Calculated properties

## orthorhombic Y4Ni3Rh in Pmm2
r2SCAN results
modulus of rigidity: 26.0 GPa
E-modulus: 70.8 GPa
Poisson's ratio σ: 0.36
mass density: 6.45 g/cm3
bulk modulus of elasticity: 84.1 GPa
universal elastic anisotropy (AU): 0.82

## α-NiS in P63/mmc
PBE0 results
computed band-gap energy: 2.9 eV
experimental value: band gap 0.15 eV (hexagonal NiAs-type, low-temperature phase, single crystal, optical reflectivity)

## tetragonal CaS2 in I4/mcm, at the lattice parameters of SrS2
rMS-RPBEl results
computed band-gap energy: 1.7 eV

## Ta2B in I4/mcm
SCAN results
remark: doubtful: it includes the strain energy of another functional's geometry
formation energy from the elements: -0.5 eV atom⁻¹